Calculated properties

## Pt8Zn2As in P4/mmm
DFT-r2SCAN results
volume per atom: 15.4 Å^3/atom

## CuAuInAlTe4 in I-4, biaxial ε∥ = -1.6%, (110) plane
r2SCAN+rVV10+SOC results
volume per atom: 29.1 Å^3/atom

## hexagonal LiO in P63/mmc, biaxial ε∥ = +1.6%, (0001) plane
DFT-r2SCAN results
volume per atom: 8.2 Å^3/atom
lab value: unstrained LiO (P63/mmc): volume = 8.37 Å³/atom (diffraction)

## K3UPu2S6 in C2/m
r2SCAN+rVV10 results
volume per atom: 26.8 Å^3/atom

## Cu2Ta4O11 in C2/c
DFT-r2SCAN results
volume per atom: 12.3 Å^3/atom

## Hg2Zn2STe3 in Pm, at 4 GPa
DFT-PBEsol results
volume per atom: 26.7 Å^3/atom

## SrIrIn3Ga in Pmma
DFT-r2SCAN results
volume per atom: 23.2 Å^3/atom

## TiMoCN in P-3m1
PET-OMat-S (machine-learned potential) results
volume per atom: 10.2 Å^3/atom

## AgCd5 in I4/mcm
DFT-r2SCAN results
volume per atom: 22.0 Å^3/atom

## Tl3Tb2YS6 in C2/m
r2SCAN+rVV10 results
volume per atom: 25.9 Å^3/atom

## ZrRh3B in Pm-3m
HSE12s results
volume per atom: 13.6 Å^3/atom

## YNiPdGe2 in I-4m2
DFT-r2SCAN results
volume per atom: 17.1 Å^3/atom

## Cr2RhPt2 in I4/mmm
DFT-r2SCAN results
volume per atom: 14.2 Å^3/atom

## Ti4O3N2 in Pmmn
DFT-r2SCAN results
volume per atom: 10.1 Å^3/atom

## CoOs in Pmma
DFT-r2SCAN results
volume per atom: 12.3 Å^3/atom

## HoAsS in Pnma
DFT-r2SCAN results
volume per atom: 20.4 Å^3/atom

## BaRh2Si9 in C2/c
DFT-r2SCAN results
volume per atom: 17.3 Å^3/atom

## CsB3O5 in P212121
DFT-HSE06 results
volume per atom: 14.0 Å^3/atom
lab value: volume = 13.49 Å³/atom (diffraction)

## Hf2TiNbO in P4/mmm
DFT-r2SCAN results
volume per atom: 16.4 Å^3/atom

## Ir4AgCu in Amm2
PET-OMat-S (machine-learned potential) results
volume per atom: 14.6 Å^3/atom

## LaMg2GeSi in I4mm
DFT-r2SCAN results
volume per atom: 22.0 Å^3/atom

## Rb3IF8 in P63mc
DFT-r2SCAN results
volume per atom: 18.1 Å^3/atom

## TiTaSe in P4/nmm
DFT (LDA) results
volume per atom: 17.6 Å^3/atom

## Y2CO in R-3m
DFT-r2SCAN results
volume per atom: 15.3 Å^3/atom